Computed values

SrZn(CN2)2 (space group Cmcm), holes; r2SCAN + spin-orbit coupling; peak relaxation-time-normalized power factor at 300 K 8.4 ×10¹⁰ W/(m K² s); peak relaxation-time-normalized power factor at 600 K 22 ×10¹⁰ W/(m K² s); peak relaxation-time-normalized power factor at 900 K 34 ×10¹⁰ W/(m K² s)
SrRhIrGe2 (space group I-4m2), (110)-plane biaxial strain: +1%; r2SCAN; unit-cell parameter a 4.209 angstrom; c lattice constant 10.95 angstrom; mass per unit volume 9.037 g/cm^3; average nearest-neighbor distance ⟨d_NN⟩ 2.627 angstrom; shortest Sr–neighbor distance in the first coordination shell 3.299 angstrom; distance from strontium to the furthest atom in its first coordination sphere 3.454 angstrom
Mg2PbGeO4 (space group Cm); PBEsol; average volume per atom 13 Å^3/atom
C6H10HgO2 (space group P21/c); r2SCAN+rVV10; energy above the hull (EAH) 182 meV atom⁻¹; cohesive energy E_c 4.26 eV atom⁻¹; mass per unit volume 2.93 g/cm^3; formation enthalpy with spin-orbit coupling -0.258 eV atom⁻¹
Pd3Ag2Sn (space group Cmmm); r2SCAN; number of 4d electrons per palladium atom in filled states 9.4; palladium 4d band centre (filled states only, Fermi level at zero) -2.79 eV; number of 4d electrons per silver atom in filled states 9.8; silver 4d band centre (filled states only, Fermi level at zero) -4.61 eV; number of 5s electrons per tin atom in filled states 1.4; tin 5s band centre (filled states only, Fermi level at zero) -7.95 eV
AgSnSbS4 (space group Imma); r2SCAN + spin-orbit coupling; bandgap (r2SCAN, SOC included) 0.06 eV
Mn2Ni3Rh3 (space group Pmmm); r2SCAN; electric field gradient (EFG) V_zz at manganese nuclei -0.84 ×10²¹ V/m²; η_Q(Mn) 0.52; absolute value of the nuclear quadrupole coupling constant of manganese 6.67 MHz; highest Mn NQR frequency 1.91 MHz
Sr3CaS4 (space group Cmmm), electrons; HSE06 + spin-orbit coupling; 900 K Seebeck coefficient when doped to 1e+18 carriers per cubic centimeter -639 μV K⁻¹; 900 K Seebeck coefficient when doped to 1e+19 carriers per cubic centimeter -441 μV K⁻¹; 900 K Seebeck coefficient when doped to 1e+20 carriers per cubic centimeter -248 μV K⁻¹; 900 K Seebeck coefficient when doped to 1e+21 carriers per cubic centimeter -92 μV K⁻¹
Mn3Ge5 (space group P-4n2); r2SCAN; average Bader volume of Mn 11.6 Å³; average Bader volume of Ge 17.1 Å³
K2PdCl4 (space group P4/mmm); r2SCAN+rVV10; C11 36.6 GPa; C12 6.5 GPa; C13 9.9 GPa; C33 28.7 GPa; C44 9.8 GPa; C66 7.8 GPa
P2Te4O13 (space group P21/c); r2SCAN+rVV10; ratio of bulk to shear moduli (K/G) 1.72; longitudinal wave velocity 4.24 km/s; transverse sound velocity 2.42 km/s; mean sound speed 2.69 km/s; T_D 335 K; κ_min 0.88 W/m·K
amorphous Hf0.71Al0.16Ta0.08Zr0.05O1.96; r2SCAN+rVV10 (remark: a learned potential made the glass); dens. 8.43 g/cm^3
Mo5NiRh6 (space group Immm); r2SCAN; interband part of Im ε(ω) at a photon energy of 3 eV 28; interband part of Im ε(ω) at a photon energy of 5 eV 9.0
MgTi2O5 (space group Cmc21); HSE06; computed minimum direct band gap 4.51 eV [experiment: MgTi2O5 (alloy, Cmcm): band gap 3.4 eV]
Ba8Rh2Pt (space group C2/m); r2SCAN+rVV10; mean atoms-in-molecules (AIM) charge on Ba 0.68 e; mean atoms-in-molecules (AIM) charge on Rh -1.80 e; mean atoms-in-molecules (AIM) charge on Pt -1.85 e
CaY2O4 (space group Pnma); r2SCAN shifted to the HSE06 gap; static refractive index n(0) 1.92; high-frequency relative permittivity 3.68; refractive index at 589 nm 1.95; birefringence Δn at long wavelengths 0.032; birefringence (λ = 589 nm) 0.034; ν_d 44